First-principles data

cubic K3Bi in Fm-3m, at 1 GPa; DFT-PBEsol; lowest zone-center optical phonon frequency (negative if imaginary) 64.78 cm⁻¹
strontium palladium germanide (SrPd₂Ge₂) in I4/mmm; DFT-PBEsol; lowest zone-center optical phonon frequency (negative if imaginary) 58.02 cm⁻¹
Ti₂TaAl₅ intermetallic in P4/mmm; DFT-r2SCAN; lowest zone-center optical phonon frequency (negative if imaginary) 110.7 cm⁻¹
In5GaAs6 in P-4m2, at 1.5 GPa; DFT-PBEsol; lowest zone-center optical phonon frequency (negative if imaginary) 39.90 cm⁻¹
hexagonal close-packed titanium; GFN1-xTB (tight binding); lowest zone-center optical phonon frequency (negative if imaginary) 152.2 cm⁻¹
RuNiAl₂ intermetallic in Fm3̄m; DFT-PBE; lowest zone-center optical phonon frequency (negative if imaginary) 201.0 cm⁻¹
ordered Ta₀.₅Nb₀.₅N in P6̄; PET-OMat-S (machine-learned potential); lowest zone-center optical phonon frequency (negative if imaginary) 164.9 cm⁻¹
hafnium tantalum titanium silicide (HfTaTi₂Si₄) in Pmmm; PET-MAD-S 1.6 (machine-learned potential); lowest zone-center optical phonon frequency (negative if imaginary) -92.09 cm⁻¹
SiGe7 in P-43m, +1.6% biaxial strain in the (111) plane; GFN1-xTB (tight binding); lowest zone-center optical phonon frequency (negative if imaginary) 64.38 cm⁻¹
LiGa2 in Fm-3m; DFT-PBEsol; lowest zone-center optical phonon frequency (negative if imaginary) 112.1 cm⁻¹
pyrite-type MgTe2 in Pa-3, +1.5% biaxial strain in the (111) plane, other dimensions held; DFT-PBE; lowest zone-center optical phonon frequency (negative if imaginary) 55.13 cm⁻¹
beta-tin in I4₁/amd; DFT-r2SCAN; lowest zone-center optical phonon frequency (negative if imaginary) 48.49 cm⁻¹
calcium zinc phosphide (Ca₂ZnP₂) in I4/mmm; DFT-PBEsol; lowest zone-center optical phonon frequency (negative if imaginary) 63.90 cm⁻¹
zinc oxide in F4̄3m, (001) biaxial strain, ε = +1.2%; DFT-PBEsol; lowest zone-center optical phonon frequency (negative if imaginary) 371.0 cm⁻¹; κl,avg (300 K) 52.34 W/m·K; lattice thermal conductivity perpendicular to the c axis at 300 K 51.94 W/m·K; phonon thermal conductivity along the c-axis at 300 K 53.13 W/m·K; mean phonon thermal conductivity κph at 300 K, excluding phonon-isotope scattering 58.46 W/m·K; vs experiment: unstrained ZnO (P63mc): thermal conductivity 0.6 W/(cm K), thermal conductivity 54 W/(m K) (single crystal, along c, 300 K); unstrained ZnO (wurtzite, P63mc): thermal conductivity 60 W/(m K) (in the basal plane)
delafossite copper indium oxide, uniaxial strain ∥ [0001]: -3%, transverse dimensions constant; DFT-PBE; lowest zone-center optical phonon frequency (negative if imaginary) 121.7 cm⁻¹
MgO in Fm-3m, -1% biaxial strain in the (110) plane; DFT-PBEsol; lowest zone-center optical phonon frequency (negative if imaginary) 398.1 cm⁻¹
CaCu5-type YCu₅ in P6/mmm; DFT (LDA); lowest zone-center optical phonon frequency (negative if imaginary) 47.92 cm⁻¹
layered LiRhO₂ in R3̄m; DFT-PBEsol; lowest zone-center optical phonon frequency (negative if imaginary) 145.7 cm⁻¹
C in Fd-3m, -1.6% biaxial strain in the (001) plane; DFT-PBEsol; lowest zone-center optical phonon frequency (negative if imaginary) 1335 cm⁻¹; κl,avg (300 K) 2682 W/m·K; lattice thermal conductivity perpendicular to the c axis at 300 K 2664 W/m·K; phonon thermal conductivity along the c-axis at 300 K 2717 W/m·K; mean phonon thermal conductivity κph at 300 K, excluding phonon-isotope scattering 3638 W/m·K; vs experiment: unstrained C (Fd-3m): thermal conductivity 2200 W/(m K) (300 K); unstrained C (diamond, Fd-3m): thermal conductivity 2000 W/(m K) (293 K), thermal conductivity 2000 W/(m K) (type I)
LuBi₂O₄Cl in P4/mmm; DFT-PBEsol; lowest zone-center optical phonon frequency (negative if imaginary) 57.38 cm⁻¹; κl,avg (300 K) 5.976 W/m·K; lattice thermal conductivity perpendicular to the c axis at 300 K 8.400 W/m·K; phonon thermal conductivity along the c-axis at 300 K 1.130 W/m·K; mean phonon thermal conductivity κph at 300 K, excluding phonon-isotope scattering 6.001 W/m·K
lithium copper antimonide (Li₂CuSb) in F4̄3m, (001) biaxial strain, ε = -1%; DFT-PBEsol; lowest zone-center optical phonon frequency (negative if imaginary) 132.6 cm⁻¹
BaBi₃ intermetallic in Pm3̄m; DFT-PBEsol; lowest zone-center optical phonon frequency (negative if imaginary) 45.90 cm⁻¹
WCu₂Pt intermetallic in P4/mmm; DFT-r2SCAN; lowest zone-center optical phonon frequency (negative if imaginary) 56.18 cm⁻¹
AlB2-type yttrium diboride, [112̄0] axis strained uniaxially by -1%; DFT-PBEsol; lowest zone-center optical phonon frequency (negative if imaginary) 355.1 cm⁻¹; λep 0.383; conduction-electron mean free path at 300 K 10.05 nm
gamma-titanium aluminide in P4/mmm, pressurized to 10 GPa; DFT-r2SCAN; lowest zone-center optical phonon frequency (negative if imaginary) 305.6 cm⁻¹; ab-plane electron-phonon resistivity at 300 K 12.52 μΩ-cm; phonon contribution to the c-axis resistivity at 300 K 22.72 μΩ-cm; λep 0.380; conduction-electron mean free path at 300 K 6.764 nm; vs experiment: TiAl (phase not stated) at ambient pressure: resistivity 48.5 μΩ cm (fused sample)
RuCuAl₂ intermetallic in P4/mmm; DFT-r2SCAN; lowest zone-center optical phonon frequency (negative if imaginary) 147.8 cm⁻¹; ab-plane electron-phonon resistivity at 300 K 7.915 μΩ-cm; phonon contribution to the c-axis resistivity at 300 K 10.80 μΩ-cm; λep 0.292; conduction-electron mean free path at 300 K 17.01 nm
ruthenium diselenide in Pnnm; DFT-PBEsol; lowest zone-center optical phonon frequency (negative if imaginary) 125.7 cm⁻¹; κl,avg (300 K) 34.62 W/m·K; mean phonon thermal conductivity κph at 300 K, excluding phonon-isotope scattering 41.78 W/m·K
BAlP₂ in R3m; DFT-PBEsol; lowest zone-center optical phonon frequency (negative if imaginary) 128.4 cm⁻¹; κl,avg (300 K) 61.24 W/m·K; lattice thermal conductivity perpendicular to the c axis at 300 K 62.60 W/m·K; phonon thermal conductivity along the c-axis at 300 K 58.52 W/m·K; mean phonon thermal conductivity κph at 300 K, excluding phonon-isotope scattering 62.09 W/m·K
hcp magnesium; PW91; lowest zone-center optical phonon frequency (negative if imaginary) 94.11 cm⁻¹
otavite (cadmium carbonate) in R3̄c, pressurized to 6 GPa; DFT-PBEsol; lowest zone-center optical phonon frequency (negative if imaginary) 55.92 cm⁻¹; κl,avg (300 K) 4.275 W/m·K; lattice thermal conductivity perpendicular to the c axis at 300 K 4.293 W/m·K; phonon thermal conductivity along the c-axis at 300 K 4.240 W/m·K; mean phonon thermal conductivity κph at 300 K, excluding phonon-isotope scattering 4.301 W/m·K
titanium tantalum niobium nitride (TiTa₂NbN₄) in I4̄m2; DFT-PBEsol; lowest zone-center optical phonon frequency (negative if imaginary) -142.0 cm⁻¹
sodium mercury fluoride (NaHgF₂) in R3̄m; SevenNet-l3i5 (machine-learned potential) (remark: doubtful: it relaxed to a cell whose proportions differ from the given one's by over 8%); lowest zone-center optical phonon frequency (negative if imaginary) -34.44 cm⁻¹